DFT results

According to HSE06 hybrid DFT, In5P4Sb (space group Cm) (+2% uniaxial strain along [100]) has a mean atomic volume of 27.6 Å^3/atom.
At the r2SCAN meta-GGA level, Nd2NCl3 (space group Pbcn) shows a mean atomic volume of 24.2 Å^3/atom.
According to optB88-vdW, tetragonal CuPd<sub>2</sub>Sn (space group P4/mmm, tetragonal) has a mean atomic volume of 15.8 Å^3/atom.
According to HSE06 hybrid DFT, trigonal Br<sub>2</sub>ClRb<sub>3</sub> (space group P-3m1, trigonal) has a mean atomic volume of 40.5 Å^3/atom.
As measured, GaS (P63/mmc) has a volume of 21.57 Å³/atom (diffraction). According to HSE06+D3, beta-gallium(II) sulfide (space group P6<sub>3</sub>/mmc, hexagonal) has a mean atomic volume of 21.9 Å^3/atom.
According to r2SCAN meta-GGA, tetragonal CaCuS<sub>2</sub>Sn (space group P4/nmm, tetragonal) has a mean atomic volume of 21.9 Å^3/atom.
According to vdW-DF3-opt1, tetragonal AuCu<sub>2</sub>Li (space group I-4m2, tetragonal) (+0.8% biaxial strain in the (110) plane) has a mean atomic volume of 13.1 Å^3/atom.
At the r2SCAN meta-GGA level, orthorhombic AgNiSc<sub>3</sub> (space group Fmmm, orthorhombic) shows a mean atomic volume of 19.6 Å^3/atom.
As measured, CaO8Te3 (C2/c) has a volume of 13.37 Å³/atom (diffraction). At the r2SCAN+rVV10 level, tetragonal CaO<sub>8</sub>Te<sub>3</sub> (space group P4<sub>2</sub>/m, tetragonal) shows a mean atomic volume of 12.6 Å^3/atom.
Experiment gives unstrained Sc2Te3 (Fddd) a volume of 29.41 Å³/atom (298 K, diffraction). According to HSE06 hybrid DFT, Sc2Te3 (space group Fddd) (+1% biaxial strain in the (100) plane) has a mean atomic volume of 30.5 Å^3/atom.
At the rigid-ion Morse (force field) level, rhombohedral GeNiO<sub>3</sub> (space group R-3, rhombohedral) (R-3 order with 62% unlike pairs) (remark: not the ground state) shows a mean atomic volume of 9.9 Å^3/atom.
At the HSE06 hybrid DFT level, Sr2SnS3 (space group C2/m) shows a mean atomic volume of 26.8 Å^3/atom.
According to MACE-MPA-0 (machine-learned potential), YIr2Sn (space group I4/mmm) has a mean atomic volume of 18.5 Å^3/atom.
According to DFT-LDA, hexagonal Ag<sub>2</sub>B (space group P6<sub>3</sub>/mmc, hexagonal) has a mean atomic volume of 13.3 Å^3/atom.
Experiment gives Pd (Fm-3m) a volume of 14.75 Å³/atom (diffraction). At the r2SCAN+rVV10 level, dhcp Pd (space group P63/mmc) shows a mean atomic volume of 14.7 Å^3/atom.
At the r2SCAN meta-GGA level, tetragonal Ge<sub>5</sub>ILa<sub>8</sub> (space group I-4, tetragonal) shows a mean atomic volume of 29.9 Å^3/atom.
At the r2SCAN+U level, trigonal As<sub>2</sub>NiO<sub>6</sub> (space group P-31m, trigonal) shows a mean atomic volume of 9.8 Å^3/atom.
At the HISS level, orthorhombic NTiZr (space group Cmmm, orthorhombic) shows a mean atomic volume of 13.9 Å^3/atom.
According to DFT (PBEsol), monoclinic AuLaO<sub>2</sub>S (space group P2<sub>1</sub>, monoclinic) has a mean atomic volume of 19.9 Å^3/atom.
According to r2SCAN meta-GGA, tetragonal IrMgSc (space group I4mm, tetragonal) has a mean atomic volume of 18.4 Å^3/atom.
According to r2SCAN meta-GGA, cubic Al<sub>16</sub>Cu<sub>12</sub>Li (space group I-43m, cubic) has a mean atomic volume of 13.6 Å^3/atom.
According to r2SCAN meta-GGA, Y6PSe2S3 (space group C2/m) has a mean atomic volume of 22.4 Å^3/atom.
When C10H14B2Cl4N2O4Pt (P-1) is measured, the volume is 11.96 Å³/atom (293 K, diffraction). According to r2SCAN+rVV10, triclinic C<sub>10</sub>H<sub>14</sub>B<sub>2</sub>Cl<sub>4</sub>N<sub>2</sub>O<sub>4</sub>Pt (space group P-1, triclinic) has a mean atomic volume of 11.1 Å^3/atom.
According to r2SCAN meta-GGA, CrRh5As (space group P4/mmm) has a mean atomic volume of 14.4 Å^3/atom.
At the DFT (PBEsol) level, cubic La<sub>2</sub>S<sub>7</sub>Zr<sub>2</sub> (space group Fd-3m, cubic) shows a mean atomic volume of 24.1 Å^3/atom.
According to DFT (PBEsol), trigonal Al<sub>3</sub>As<sub>2</sub>Ga<sub>3</sub>Sb<sub>4</sub> (space group P3m1, trigonal) has a mean atomic volume of 26.9 Å^3/atom.
According to DFT-LDA, orthorhombic Ag<sub>2</sub>F<sub>5</sub>In (space group Immm, orthorhombic) has a mean atomic volume of 13.9 Å^3/atom.
According to PET-OMat-S+D3(BJ) (machine-learned potential), rhombohedral Ag<sub>3</sub>C<sub>6</sub>LiNa<sub>2</sub> (space group R32, rhombohedral) has a mean atomic volume of 19.2 Å^3/atom.
At the r2SCAN+D3 level, Heusler GaNbNi<sub>2</sub> (space group Fm-3m, cubic) shows a mean atomic volume of 12.9 Å^3/atom.
According to r2SCAN meta-GGA, tetragonal Cr<sub>2</sub>IrRh (space group I4/mmm, tetragonal) has a mean atomic volume of 13.6 Å^3/atom.
At the r2SCAN meta-GGA level, orthorhombic CuMnNiSe<sub>4</sub> (space group Imma, orthorhombic) shows a mean atomic volume of 19.3 Å^3/atom.
Measurements on CrPTi (P-62m) find a volume of 12.96 Å³/atom (diffraction). At the r2SCAN meta-GGA level, hexagonal CrPTi (space group P-62m, hexagonal) shows a mean atomic volume of 12.7 Å^3/atom.